First-principles data

Crystal  Symmetry  System  Functional  Atomic volume [Å³/atom]  measured
monoclinic AgTe₃Tl₂Y  P2₁/m, No. 11  -  r2SCAN+rVV10  31.7  -
rhombohedral AuLaO₂  R3̄m, No. 166  -  r2SCAN+rVV10  19.2  -
rhombohedral Ni3Se2  R32  -  PBE  15.3  volume = 15.21 Å³/atom (diffraction)
rhombohedral Ag₂Cl₆NaY  R3̄, No. 148  -  r2SCAN+rVV10  25.0  -
NaCl-type lanthanum monosulfide  -  -2.4% equibiaxial strain in (001)  r2SCAN  24.5  unstrained LaS (Fm-3m): volume = 25.08 Å³/atom (diffraction)
TaH3As2O9  Cc  -  r2SCAN  11.4  -
HfNCl  P4/nmm  -  r2SCAN+rVV10  16.8  -
trigonal Ga₂InN₃  P3m1, No. 156  -  PBE+SOC  13.2  -
orthorhombic Cu₂Zn  Immm, No. 71  -  r2SCAN  12.1  -
monoclinic rubidium tungstate  C2/m, No. 12  -  r2SCAN  20.4  volume = 20.38 Å³/atom (diffraction)
tetragonal Na₁₂S₁₂SiTi₂  P4̄2₁c, No. 114  -  LDA  21.1  -
HfOF2  P4/mmm  -  HSE06  17.1  -
alpha-gallium nitride  -  -1.6% equibiaxial strain in (112̄0)  GFN1-xTB (tight binding)  12.7  unstrained GaN (P63mc): volume = 11.52 Å³/atom (diffraction)
orthorhombic BeTe₂Zn  Pmc2₁, No. 26  -  r2SCAN+rVV10  25.2  -
Mg3Sb2  P-3m1  -  PBEsol  25.8  volume = 26.18 Å³/atom (diffraction)
FeCo2Ir2  R3m  -  r2SCAN  12.8  -